DFT results

Formula & Symmetry & System & expt. & Functional & Result \\
\hline
C22H28N2O4 & P-1, triclinic & - & - & r2SCAN+rVV10 & E above hull 173 meV per atom; atomisation energy per atom 4.76 eV atom⁻¹; density 1.36 g/cc \\
(100)-oriented C22H34Co2N2O20 surface & P-1, triclinic & outermost layer O (out of CO), subsurface half a plane of H, O, CO, half a plane of H, H, C (out of CO) and C, from the bulk band edges & - & r2SCAN+rVV10 & surface ionisation energy 5.75 eV \\
BaP2 & P21/c & (10-1) surface, ending in half a plane of Ba over Ba and P, from the bulk band edges & - & r2SCAN+rVV10 & surface electron affinity 2.67 eV \\
LaAu6Ga4 & P-6m2 & - & - & r²SCAN & formation enthalpy -0.44 eV atom⁻¹ \\
Al9La2Pd3 & Cmcm, orthorhombic & - & - & r²SCAN & electric field gradient (EFG) V_zz at lanthanum nuclei 0.67 ×10²¹ V/m²; η_Q(La) 0.36; magnitude of e²qQ/h at the La site 3.35 MHz; highest pure quadrupole resonance frequency of lanthanum 0.708 MHz \\
BaO5Ti2 & Pnma, orthorhombic & under uniaxial strain of -0.8% in the [010] direction & unstrained BaO5Ti2 (C2): volume = 12.70 Å³/atom (293 K, diffraction) & r²SCAN & atomic volume 13.8 Å3/atom \\
CFe2MgMn & P4/mmm, tetragonal & - & - & r²SCAN & ρλ product along the least favorable axis 32.1 ×10⁻¹⁶ Ω m² \\
CdF6Ni2 & P42/mnm, tetragonal & - & - & r2SCAN+U & Néel temperature T_N 59 K; T_ord (mean field) 90 K; Curie-Weiss temperature θ_CW -93 K; magnon band width 24 meV; maximum magnon velocity v_max 7.8 km s⁻¹; minimum spin-wave velocity 6.0 km s⁻¹ \\